Computed values

CsTlPo2 in No. 140 by r2SCAN+rVV10 → volume 42 Å³ per atom
Ca4Au5Ga3 in No. 8 by r²SCAN → volume 22 Å³ per atom
NaMgH3 in No. 62 by r²SCAN → volume 11 Å³ per atom; vs measured: volume 11.39 Å³/atom (diffraction)
V6WPd in Fmmm by PBEsol → volume 13 Å³ per atom
ordered Sc0.5Al0.5N in No. 38 by PBEsol → volume 10 Å³ per atom
Sr3SiO5 in No. 140 by r²SCAN → volume 14 Å³ per atom; vs measured: Sr3SiO5 (P4/ncc): volume 14.45 Å³/atom (diffraction)
MgZr4InC2 in No. 187 by PBEsol → volume 18 Å³ per atom
SiGe3S8 in P1 by HSE06+D3(BJ) → volume 23 Å³ per atom
Sr2PtNi3 in R-3m by PBEsol → volume 17 Å³ per atom
Ca2NiSi in Amm2 by r²SCAN → volume 23 Å³ per atom
Rb2ZrClBr5 in No. 107 by PET-OMAD-S (machine-learned potential) → volume 33 Å³ per atom
rock-salt CaO by WC → volume 14 Å³ per atom; vs measured: volume 13.92 Å³/atom (298 K, diffraction)
CuInAl3GaS8 in No. 160 by HSE06 → volume 19 Å³ per atom
Sr3Ga4Ge2 in No. 12 by r²SCAN → volume 25 Å³ per atom
AgZnF5 in P-1 by r²SCAN → volume 14 Å³ per atom
Ca23MgSn4O32 in No. 65 by r2SCANh → volume 14 Å³ per atom
MnCrSbF6 in C2/c by r2SCAN+U → volume 16 Å³ per atom
PbFeO(BO3) in No. 62 by optB86b-vdW → volume 12 Å³ per atom; vs measured: volume 12.43 Å³/atom (diffraction)
La2Fe2Al in No. 65 by r²SCAN → volume 23 Å³ per atom
C13H14O2 in No. 4 by r2SCAN+rVV10 → volume 9 Å³ per atom
BaMgF4 in Cmcm, +2% uniaxial strain along [010] by r²SCAN → volume 14 Å³ per atom; vs measured: unstrained BaMgF4 (Cmc21): volume 14.53 Å³/atom (250 K, diffraction)
MgCd in Pmma by revTPSS → volume 21 Å³ per atom; vs measured: volume 21.31 Å³/atom (diffraction)
Zr8In in No. 139 by r²SCAN → volume 23 Å³ per atom
GaAuBi2 in No. 160, 6 GPa by HSE06 → volume 28 Å³ per atom